DFT results

2H-MoSe2 | revPBE (remark: it relaxed far from the starting structure; from a calculation that gave no moduli) | elastic constant C11: 110 GPa | elastic constant C12: 25.5 GPa | elastic constant C13: 0.0 GPa | elastic constant C33: 0.2 GPa | elastic constant C44: 0.0 GPa | elastic constant C66: 42.1 GPa [experiment: C11 191 GPa (single crystal, micro-Brillouin light scattering), C12 49 GPa (single crystal, micro-Brillouin light scattering), C33 54.9 GPa (femtosecond pump-probe), C44 17.75 GPa (Raman spectroscopy), C66 71 GPa (single crystal, micro-Brillouin light scattering)]
tetragonal WSi2(001) on monoclinic TaON(11-1) | r2SCAN+rVV10 | shortest distance across: 1.71 Å | interface dipole: 0.136 eV
LiPF6 (R-3, #148) | DFT (r2SCAN) | strongest infrared line: 799 cm-1 | strongest infrared line's intensity: 1205 km/mol | total infrared intensity: 2866 km/mol | highest polar longitudinal frequency: 934 cm-1
Sr3V2O8 (R-3m), Sr 3d core level, reference: strontium, in space group 225 | DFT (r2SCAN) | binding energy from the valence band top: 131.22 eV | binding energy shift: -2.98 eV | initial state part of the shift: -4.84 eV | screening part of the shift: 1.85 eV
pirquitasite (SnZnAg2S4) (I-4, #82) | DFT (r2SCAN) | electronic permittivity: 6.76 | ionic permittivity: 2.85 | refractive index: 2.60 | birefringence: 0.020 | reflectance below the gap: 0.198 | electronic polarisability: 28.9 Å³ per formula unit
SnBa2Sb2 (Cmc21, #36) | r2SCAN+rVV10 shifted to the HSE06 gap | calculated onset above band gap: 0.46 eV | onset of direct absorption at 10 per μm: 1.62 eV | direct absorption at 589 nm: 30 per μm | efficiency of an ideal solar cell 0.5 μm thick by direct absorption: 7.2 %
CuAlTeSe (Cc), Se vacancy, in the growth that favours it most | r2SCAN with HSE06 band edges | formation energy with Fermi level at valence band top (charge +2): 2.01 eV | formation energy with Fermi level at valence band top (charge +1): 3.01 eV | formation energy with Fermi level at valence band top (charge 0): 2.46 eV | formation energy with Fermi level at valence band top (charge -1): 3.63 eV | formation energy with Fermi level at valence band top (charge -2): 5.33 eV | formation energy with Fermi level at valence band top (charge -3): 8.20 eV
Hg2Sr3Sb4 (C2/m, #12) | r2SCAN+rVV10 | nearest neighbours (Sb–Sb): 2.81 Å | nearest neighbours (Hg–Sb): 2.89 Å | nearest neighbours (Sr–Sb): 3.29 Å
Cr2TaC2N (Amm2, #38) | DFT (PBEsol) | density of states within about 0.4 eV of the Fermi level: 0.348 states/eV per atom | highest zone-centre vibration of the computed cell: 704.0 cm⁻¹
GaPdBa2 (R3m, #160) | r2SCAN+rVV10 | log moment slope with log volume: -1.69 | hydrostatic bulk modulus: 15.3 GPa
Co3Fe8TiHo (Imm2, #44) | r2SCAN+DMFT at 600 K with a fixed double counting, paramagnetic, with an assumed rate for phonons | resistivity at 600 K by DMFT: 92 μΩ cm
Ag3Ca7N2 (Cmmm, #65) | DFT (r2SCAN) | states at the Fermi level: 0.57 per eV per atom
zinc-blende InSb (F-43m, #216), uniaxial strain ∥ [110]: +2% | DFT (r2SCAN) (remark: doubtful: the gap is so narrow that the bands may be crossed or inverted) | calculated band gap: 0.03 eV [experiment: unstrained InSb (zincblende, F-43m): band gap 0.18 eV (298 K)]
Nb2ZrIn2S6 (R32, #155) | r2SCAN+rVV10 | exfoliation energy: 25.4 meV/Å² | exfoliation energy: 70 meV/atom | layer states at Fermi level: 0.48 per eV per atom | layer work function: 4.38 eV | layer thickness between outermost nuclei: 7.10 Å
Ga2Rh3Y (P6/mmm, #191) | DFT (r2SCAN) | elastic constant (C11): 253 GPa | elastic constant (C12): 86.4 GPa | elastic constant (C13): 124 GPa | elastic constant (C33): 302 GPa | elastic constant (C44): 83.5 GPa
HgAsOSe (C2) | DFT (r2SCAN) (remark: doubtful: it relaxed to a cell whose proportions differ from the given one's by over 8%) | lowest optical phonon at the zone centre (negative if imaginary): 17.92 cm⁻¹ | mean electronic relative permittivity: 6.973 | long-wavelength refractive index (mean over directions): 2.641
ScMgCa2Se4 (P2/m, #10) | DFT (r2SCAN) | resistivity times mean free path along worst axis: 33.5 ×10⁻¹⁶ Ω m²
AgBa2KBr6 (R3, #146) | MACE-MPA-0 (machine-learned potential) | volume: 40.2 Å³/atom
BL CuI | r2SCAN+rVV10 (remark: this method failed a lab check: normal stiffness) | normal stiffness: 44.9 GPa/nm
K2BrI (P4/mmm, #123) | PET-OMat-S (machine-learned potential) | lowest optical phonon at the zone centre (negative if imaginary): 34.01 cm⁻¹
GeTe2 (Ibam, #72) | r2SCAN+rVV10 | interband ε2 (3 eV): 5.9 | interband ε2 (5 eV): 10
HgZn2AgMg2 (C2/m, #12), ε_biax = +1.5% in the (001) plane | PET-OMat-S (machine-learned potential) | volume: 19.2 Å³/atom
TiPd2Au6 (C2/m) | DFT (r2SCAN) | nearest neighbours (Ti–Pd): 2.77 Å | nearest neighbours (Pd–Au): 2.79 Å | nearest neighbours (Ti–Au): 2.79 Å | nearest neighbours (Au–Au): 2.82 Å
InY8Sb3Te4 (R-3m, #166) | r2SCAN+rVV10 | states at the Fermi level: 0.30 per eV per atom